TaO (Pm-3m, no. 221) was studied in DFT (PBEsol), where its min. optical phonon freq. at Γ (imag. as negative) equals 114.5 cm-1, its direction-averaged CLTE at 300 K equals 4.911 ppm/K, its mean Gruneisen parameter ⟨γ⟩ (300 K) equals 1.534, its isobaric heat capacity Cp at T = 300 K equals 40.88 J/(mol K) and its third-law entropy at 298.15 K equals 46.04 J/(mol K).

Within DFT (PBEsol), NaH (Fm-3m, no. 225) (remark: doubtful) is found to have a direction-averaged CLTE at 300 K of 34.89 ppm/K, a mean Gruneisen parameter ⟨γ⟩ (300 K) of 1.222, an isobaric heat capacity Cp at T = 300 K of 35.60 J/(mol K) and a third-law entropy at 298.15 K of 38.08 J/(mol K). As measured, NaH (Fm-3m) has a linear thermal expansion coefficient of 64 10⁻⁶/K (295 K, quoted from Handbook of Physical Quantities), a heat capacity of 36.4 J/(mol K) (298.15 K, evaluated compilation) and a standard entropy of 40 J/(mol K) (cubic, 298 K).

Within a learned potential, quasi-harmonic to first order, at constant pressure, on a structure that the potential relaxed and DFT didn't, In4Te3 (I-43d, no. 220) is found to have a Cp at 300 K (MLIP) of 182.0 J/(mol K).

Within harmonic phonons in HSE06 (as a correction to r²SCAN's), SrMg2N2 (P-3m1) is found to have an ω_upper/ω_lower of the lowest phonon gap (HSE06, 1 if none) of 1.00, a HSE06 zero-point energy of 60.1 meV/atom, a HSE06 vibrational entropy S_vib at 298 K of 98.5 J/(mol K) and a harmonic vibrational specific heat Cv at T = 298 K calculated with HSE06 of 100.0 J/(mol K).

GdIrH6 (F-43m, no. 216) (element: H) was studied in a learned potential, harmonic, at constant volume, on a structure that the potential relaxed and DFT didn't, where its harmonic heat capacity at 298 K by a learned potential equals 84.8 J/(mol K).

CsK2PdF5 (P4/mbm, no. 127) was studied in self-consistent phonons (a learned potential corrected by r²SCAN, on DFT's structure as the potential relaxed it when warm), where its SCPH stabilisation temperature with a machine-learned force field corrected to the r2SCAN level equals 0.0 K, its static ω of the softest cell-doubling phonon (T = 300 K, SCPH, r²SCAN-corrected ML potential) equals 36 cm-1, its lowest static optical phonon frequency at Γ (SCPH, r²SCAN-corrected potential, 300 K) equals 50 cm-1, its lowest optical phonon frequency at q = 0 in the static limit, if the mode is polar, at 300 K from SCPH with a machine-learned potential corrected to r2SCAN equals 50 cm-1, its lowest static phonon frequency in the supercell at 300 K (SCPH, r2SCAN-corrected potential) equals 35 cm-1 and its SCPH vibrational entropy S_vib at 300 K (r2SCAN-corrected potential) equals 305.1 J/(mol K).

ScBe2C2 (P-3m1) (element: C) was studied in PET-MAD, harmonic (on a structure that the potential relaxed and DFT didn't), where its upper-to-lower edge frequency ratio of the lowest phonon band gap (machine-learning potential, 1 if no gap) equals 1, its MLIP zero-point energy E_ZPE equals 89.0 meV/atom, its MLIP vibrational entropy S_vib at 298 K equals 53.0 J/(mol K), its harmonic heat capacity at 298 K by a learned potential equals 81.0 J/(mol K), its C-projected average phonon frequency ⟨ω⟩ (ML potential) equals 529 cm-1 and its rms displacement of C along one axis at 298 K from a machine-learned potential equals 0.062 angstrom.

Within PET-OMAD-S (machine-learned potential), sudburyite (PdSb) (P63/mmc) is found to have a min. optical phonon freq. at Γ (imag. as negative) of 89.35 cm-1, a direction-averaged CLTE at 300 K of 12.38 ppm/K, a linear thermal expansion coefficient perpendicular to the c axis at 300 K of 8.423 ppm/K, an αc at 300 K of 20.30 ppm/K, a mean Gruneisen parameter ⟨γ⟩ (300 K) of 2.084 and an isobaric heat capacity Cp at T = 300 K of 49.58 J/(mol K).

rock-salt PbSe was studied in PET-OMAD-S (machine-learned potential), where its direction-averaged CLTE at 300 K equals 21.99 ppm/K, its mean Gruneisen parameter ⟨γ⟩ (300 K) equals 2.192, its isobaric heat capacity Cp at T = 300 K equals 51.36 J/(mol K) and its third-law entropy at 298.15 K equals 105.34 J/(mol K). When it is measured, the linear thermal expansion coefficient is 19.5 10⁻⁶/K (rock-salt, 300 K), the Grüneisen parameter is 2 (powder, 298 K, thermodynamic), the heat capacity is 50.2 J/(mol K) (298.15 K, evaluated compilation) and the standard entropy is 102.5 J/(mol K) (298.15 K, evaluated compilation).

Zr2HgC (P6_3/mmc, no. 194) was studied in a learned potential, quasi-harmonic to first order, at constant pressure, on a structure that the potential relaxed and DFT didn't, where its Cp at 300 K (MLIP) equals 86.0 J/(mol K).

Within PET-OMAD-S (machine-learned potential), A15 Mo3Si (Pm-3n) is found to have a direction-averaged CLTE at 300 K of 5.594 ppm/K, a mean Gruneisen parameter ⟨γ⟩ (300 K) of 1.611, an isobaric heat capacity Cp at T = 300 K of 89.96 J/(mol K) and a third-law entropy at 298.15 K of 98.16 J/(mol K). As measured, Mo3Si (Pm-3n) has a linear thermal expansion coefficient of 6.6 10⁻⁶/K (cubic, single crystal, 293 to 1073 K), a heat capacity of 22.219 cal/(mol K) (298 K) and a standard entropy of 25.4 cal/(mol K) (298 K).

LiNi2FeO4 (I4/mmm, no. 139) was studied in harmonic phonons (r²SCAN+U, with PBEsol+U's Born charges), where its ratio of upper to lower edge of the lowest phonon band gap (r2SCAN+U, 1 if no gap) equals 1, its vibrational zero-point energy at the r2SCAN+U level equals 63.9 meV/atom, its r2SCAN+U vibrational entropy S_vib at 298 K equals 139.2 J/(mol K) and its vibrational heat capacity Cv at 298 K from r2SCAN+U harmonic phonons equals 156.8 J/(mol K).